Computed values

According to r2SCAN meta-GGA, Pu3NpK4O12 in C2/m has an electron m* at 4° relative to the a axis of 1.3 m₀, an electron effective mass me* along the b direction of 6.9 m₀ and an effective mass of electrons at an angle of 4° to the normal of the ab plane of 7.0 m₀.
According to r2SCAN meta-GGA, LaPdGaAl2 in Imm2 has a Pd NQCC (absolute value) of 35.2 MHz, a highest nuclear quadrupole resonance frequency of palladium of 10.1 MHz, a principal EFG component Vzz at the Ga site of 5.43 ×10²¹ V/m², a (Vxx − Vyy)/Vzz at the Ga site of 0.66, a Ga NQCC (absolute value) of 22.5 MHz and a highest nuclear quadrupole resonance frequency of gallium of 12.0 MHz.
At the r2SCAN+rVV10 level, a (110)-oriented Bi5SnLa8 surface in I-4 (outermost layer Bi, subsurface La) shows an electron work function of 3.60 eV.
According to HSE06 hybrid DFT, CaCu3Mn3RuO12 in R-3 has a max. abs. magnetic moment per Mn atom (within atomic spheres) of 2.69 Bohr magnetons, a max. abs. magnetic moment per Ru atom (within atomic spheres) of 1.08 Bohr magnetons and a max. abs. magnetic moment per Cu atom (within atomic spheres) of 0.71 Bohr magnetons.
According to GGA-PBEsol, Mo2SrBaO8 in Pm (-0.8% biaxial strain in the (100) plane) (remark: without LO-TO splitting) has a highest Γ-point phonon frequency of 912 1/cm. Experimentally, unstrained Mo2SrBaO8 (alloy, I41/a) has a highest zone-centre phonon of 892 cm⁻¹ (FT-Raman).
At the HSE06+D3 level, silicon diselenide in Ibam (at 2 GPa) shows a lowest optical-branch frequency at the BZ center (negative for an imaginary mode) of 65.22 1/cm.
At the r2SCAN+U level, chromium oxide trifluoride in P4_1 shows a conduction-band density-of-states effective mass of 5.6 m₀, an effective density of states at the conduction band edge at 300 K of 3.3e+20 per cm³, a gap to the next-higher conduction band in the same spin channel of 0.00 eV, an exchange splitting between the conduction band minima of the two spin channels of 0.84 eV, a hole effective mass mh* of 23 m₀ and an effective hole mass for density of states calculations of 15 m₀.
According to DFT-LDA, VKN2 in Fd-3m has a formation energy per atom of -0.95 eV per atom.
According to r2SCAN with HSE06 band edges, Cu3Fe on amorphous ZrO2 (remark: a learned potential made the glass; doubtful) has a hole Schottky barrier of 3.835 eV.
At the r2SCAN meta-GGA level, the (110) surface of Ca2GaPN4 in Pmn21 shows a valence band maximum below the vacuum level of 2.76 eV.
At the r2SCAN+D4 level, ZnCd2O3 in Cc (at 10 GPa) shows an average volume per atom of 11.3 Å³ per atom.
According to GGA-PBEsol, Cs2Sr2PBi in P4mm (+1.5% biaxial strain in the (100) plane) has an average volume per atom of 43.6 Å³ per atom.
At the r2SCAN meta-GGA level, Be2PuNaH8 in P-3 shows a lightness (L*) of 39, an a* value of 1, a b* of -2 and a C*ab of 2.
At the r2SCAN meta-GGA level, Zn2YBaGe2 in P6_3/mmc shows a luminous transmittance T_lum for a 10 nm thin film of 33 %, a spectral extent of optical hyperbolicity of 0.07 eV and an average interband contribution to Im(ε) in the 800–2500 nm range of 9.1.
At the r2SCAN+U level, MnMg2K3F9 in P-3m1 shows a total magnetic moment per atom of 0.33 μ_B/atom.
According to r2SCAN meta-GGA, Zn2HgMgS4 in I-42m has a total magnetic moment per atom of 0.00 μ_B/atom.
At the GGA-PBEsol level, Cs3Au2Br in P4/mmm shows a second-order elastic constant C13 of 10.03 GPa, a second-order elastic constant C33 of 25.02 GPa, a second-order elastic constant C44 of 9.81 GPa, a νH of 0.254, a longitudinal wave speed cL in a polycrystal of 2.035 km s⁻¹ and a vt (polycrystal) of 1.169 km s⁻¹.
According to r2SCAN with HSE06 band edges, a beryllium-on-boron substitution (Be_B) in Ba8Al10O41B12 in P-1 (site 2i at 0.32 0.15 0.09, in the growth that favours it most) (remark: further charges may be stable) has an E_f(q = +1, EF = E_VBM) of 2.29 eV, an E_f(q = 0, EF = E_VBM) of 1.81 eV and an E_f(q = -1, EF = E_VBM) of 3.69 eV.
At the r2SCAN meta-GGA level, Zn2Pt4Ti3 in C2/m shows a Re(ε) at 633 nm of 0.65 and an imaginary part of the dielectric function at 633 nm of 20.
According to r2SCAN+rVV10 with HSE06 band edges, antisite indium on the aluminum sublattice (In_Al) in AlIn7As8 in F-43m (in the growth that favours it most) (remark: Its formation energy is below zero at every Fermi level, so either the crystal takes up this defect in bulk, or a competing phase that would limit it isn't listed) has an E_f(q = 0, EF = E_VBM) of -0.17 eV.
At the HSE06 hybrid DFT level, a neutral chlorine vacancy defect (Vac_Cl) in Cs2TeCl4I2 in I4/mmm (36-atom cell) shows an average outward relaxation of the first-neighbor shell around the defect of -0.298 Å and a largest displacement magnitude among host-lattice atoms of 0.311 Å.
At the r2SCAN+U level, CeLiNa2Cl6 in P2_1/c shows a total magnetic moment per atom of 0.10 μ_B/atom.
According to r2SCAN meta-GGA, Y3TeO7 in Cmcm has a volume-normalized absorption cross section of a small nanosphere in water (400–700 nm) of 1.1 μm²/μm³ and a volume-normalized absorption cross section of a small nanosphere in water (700–1350 nm) of 0.73 μm²/μm³.
According to r2SCAN meta-GGA, lithium hexafluorostannate in P4_2/mnm has a wavenumber ν̃ of the most intense IR line of 301 1/cm, an infrared intensity IIR of the strongest IR-active phonon of 573 km/mol, an IR intensity summed over all modes of 2373 km/mol and a maximum polar-mode LO frequency ωLO of 632 1/cm.
According to r2SCAN+SOC, AgIrS2 in P21/m (remark: The undoped crystal's own electrons and holes change the coefficient by 10 μV/K or more up to 10¹⁸ per cm³ at 900 K, and the second set's often at heavier doping and lower temperature too. Those values hang on the gap, and on giving electrons and holes the same relaxation time. r2SCAN usually makes a gap too narrow. HSE06 gives these bands a gap of 1.82 eV) has an intrinsic conductivity per unit relaxation time (σ/τ) at T = 600 K of 0.00065 ×10¹⁸ per Ω m s and an intrinsic conductivity per unit relaxation time (σ/τ) at T = 900 K of 0.036 ×10¹⁸ per Ω m s.
According to r2SCAN meta-GGA, Fe12Sm2P7 in P-6 has an average volume per atom of 12.9 Å³ per atom.
According to r2SCAN+rVV10, melt-quenched amorphous In15S85 (remark: a learned potential made the glass) has a ρ of 2.806 g cm⁻³, a CN_avg of 2.621, an average bond length d_avg of 2.329 Å and a formation energy of -0.144 eV per atom.
At the WC level, Cu2Na2Rb2SbP in Pm (remark: doubtful: it includes the strain energy of another functional's geometry) shows a formation energy per atom of -0.29 eV per atom.
At the r2SCAN+rVV10 level, BiSc3Sb2 in C2/c shows an Im ε_inter at ħω = 3 eV of 15 and an Im ε_inter at ħω = 5 eV of 7.6.
According to r2SCAN+SOC, holes in CaPbO3 in Pnma (remark: The undoped crystal's own electrons and holes change the coefficient by 10 μV/K or more up to 10¹⁸ per cm³ at 900 K, and the second set's often at heavier doping and lower temperature too. Those values hang on the gap, and on giving electrons and holes the same relaxation time. r2SCAN usually makes a gap too narrow. HSE06 gives these bands a gap of 1.70 eV) has a Seebeck coefficient (1e+18 cm⁻³ doping, 600 K) of 754 uV/K, a Seebeck coefficient (1e+19 cm⁻³ doping, 600 K) of 556 uV/K, a Seebeck coefficient (1e+20 cm⁻³ doping, 600 K) of 360 uV/K and a Seebeck coefficient (1e+21 cm⁻³ doping, 600 K) of 175 uV/K.
At the HSE06 hybrid DFT level, TaSr3O6 in P2_1/c shows a largest eigenvalue of the hole effective mass tensor of 3.1 m₀, an effective hole mass for density of states calculations of 4.5 m₀ and a Nv at 300 K of 2.4e+20 per cm³.
At the HSE06 hybrid DFT level, β-sodium gallate shows a formation energy per atom of -1.94 eV per atom.